Computed values

compound  symmetry  case  theory  remark  result  measured
(101)-oriented Be2SnGeP4 surface  No. 82  top layer half a layer of P, then Be, from the bulk band edges  HSE06 hybrid DFT  -  VBM depth below vacuum 5.18 eV  -
Cs2SCl2Br4  No. 139  -  HSE06 hybrid DFT  -  density ρ 3.659 g/cm3; ⟨d_NN⟩ 2.718 Å; unit cell dimension a 7.552 Å; c 10.96 Å; mean distance d_avg of the 6 nearest atoms from the S site 2.425 Å  -
CuRhIrS4  Imma  -  r2SCAN meta-GGA  -  Drude plasma energy ħΩ_p 2.00 eV; Fermi-surface rms average of v_F 2.15 ×10⁵ m/s; electrical resistivity times electron MFP 27.7 ×10⁻¹⁶ Ω m²; ω_p,min 1.86 eV; maximum plasma energy ħω_p 2.11 eV; product of bulk resistivity and mean free path (ρ_0λ) along the optimal axis 25.3 ×10⁻¹⁶ Ω m²  -
Mg2CdZnSe4  No. 121  Va_{Se} center, in the growth that favours it most  r²SCAN+rVV10 with HSE06 band edges  -  energy of defect formation with the Fermi level at the gap centre 2.19 eV  -
DyCrO4  I41/amd  (100) surface  r²SCAN+U  -  H2O adsorption energy at a metal or metalloid cation site -0.86 eV; CO adsorption energy at a metal or metalloid cation site -0.38 eV; ΔΔE_ads(CO − H2O) at a metal/metalloid ion site 0.47 eV  -
NaAu(SO4)2  No. 14  -  r2SCAN meta-GGA  -  EFG V_zz (Na) -1.32 ×10²¹ V/m²; (V_xx − V_yy)/V_zz at the Na site 0.87; magnitude of the Na quadrupole coupling constant 3.33 MHz; highest zero-field quadrupole resonance frequency of the Na nuclei 1.86 MHz; EFG V_zz (S) -5.64 ×10²¹ V/m²; (V_xx − V_yy)/V_zz at the S site 0.63  -
AgAuIn2S4  No. 121  -  r²SCAN+rVV10  -  d_NN(In–S) 2.48 Å; d_NN(Au–S) 2.50 Å; d_NN(Ag–S) 2.53 Å  -
Bi2Te  I41/amd  -  r²SCAN+rVV10  -  bulk modulus 49 GPa  -
Ru3Ir2Ni2  R-3m  -  r²SCAN+rVV10  -  electronic DOS in a window of about ±0.2 eV centered on the Fermi energy 1.209 states/eV per atom  -
YGe (010) [Cmcm]/SiO2 (100) [P41212] interface  -  -  r²SCAN+rVV10  -  shortest distance across the interface 2.09 Å  -
ordered MgS0.2Se0.8  No. 71  -  DFT (PBEsol)  -  lowest q = 0 optical phonon frequency ν_opt (minus sign if imaginary) 88.55 cm-1  -
RhAlCu2  Pmm2  -2% biaxial strain in the (001) plane  optPBE-vdW  -  electronic DOS in a window of about ±0.2 eV centered on the Fermi energy 0.425 states/eV per atom; E(ε) − E(0) 8.580 meV/atom; average in-plane stress (tensile positive) -5.041 GPa  -
TaPdAu2  No. 11  -  r2SCAN meta-GGA  -  absolute local spin moment on Ta including SOC 0.15 μ_B  -
InW2N5  No. 143  -  r2SCAN meta-GGA  -  computed electronic band gap 0.00 eV  -
Nb5B6 (010) [Cmmm]/Cu2O (111) [Pn-3m]  -  -  r²SCAN+rVV10 with HSE06 band edges  this method failed a lab check: a barrier's change between two metals on one substrate  Schottky barrier Φ_n 0.85 eV; Schottky barrier Φ_p 1.10 eV  -
MoSeS (molybdenum sulfide selenide)  No. 164  -  r²SCAN+rVV10  -  temperature derivative of thermal pressure in the a direction at 300 K 1.8 MPa/K; b-axis thermal pressure coefficient at 300 K 1.8 MPa/K; thermal pressure slope ∂P_th/∂T along c at 300 K 0.47 MPa/K  -
CaCd2ZnTe4  No. 160  -  r²SCAN+rVV10  doubtful: it includes the strain energy of another functional's geometry  E_f -0.73 eV per atom  -
HfPtSi  No. 216  -  SCAN+rVV10  -  atomic volume 18.1 Å³/atom  HfPtSi (Pnma): volume 15.91 Å³/atom (diffraction)
LaRh2 (100) [Fd-3m]/Bi2Te3 (0001) [R-3m] interface  -  -  r²SCAN+rVV10  -  shortest distance across the interface 2.54 Å  -
(010)-oriented VAu surface  No. 11  5.5 Å film  PBEsol+DMFT  -  max. long-lived d moment (PM state) 0.621 μ_B; largest instantaneous d-shell moment m_inst 2.041 μ_B; m*/m_band 1.427  -
La2CuAu  Pmn21  -  r2SCAN meta-GGA  -  electronic DOS at the Fermi energy 0.53 per eV per atom  -
LaMgGa6  No. 25  -  r2SCAN meta-GGA  -  magnitude of the Mg quadrupole coupling constant 3.84 MHz; highest zero-field quadrupole resonance frequency of the Mg nuclei 1.13 MHz  -
Fe3(SO4)2(OH)5·2H2O  No. 1  -  r²SCAN+U+rVV10  -  C45 -3.6 GPa; C46 -3.7 GPa; C56 -1.9 GPa  -
Ta5Mo4  No. 164  -  r2SCAN meta-GGA  -  Drude plasma energy ħΩ_p 6.34 eV; Fermi-surface rms average of v_F 5.77 ×10⁵ m/s; electrical resistivity times electron MFP 7.83 ×10⁻¹⁶ Ω m²; ω_p,min 5.81 eV; maximum plasma energy ħω_p 6.59 eV; product of bulk resistivity and mean free path (ρ_0λ) along the optimal axis 7.37 ×10⁻¹⁶ Ω m²  -